Computed values

Formula, Symmetry, Functional, Remark, Bulk modulus B [GPa], expt.
Gd3In5O12, Ia-3d, r²SCAN, -, 141, -
CaZnAl3, #107, r²SCAN, -, 67, -
Li2CeBr6, P-31m, r2SCAN+rVV10, -, 16, -
Zn3NiO4, #65, rigid-ion Morse (force field), not the ground state, 192, -
Sn5Te6, #12, r2SCAN+rVV10, -, 39, -
Fe4Nb2O9, #9, r2SCAN+U, -, 165, "Fe4Nb2O9 (trigonal, corundum-derived, P-3c1): bulk modulus = 155 GPa (powder, 300 K, high-pressure XRD equation of state)"
BaZnSe2, #62, PET-MAD-S 1.6 (machine-learned potential), -, 39, -
YBO3, #62, r2SCAN+rVV10, -, 134, "YBO3 (monoclinic pseudo-vaterite, C2/c): bulk modulus = 164 GPa (high-pressure powder XRD)"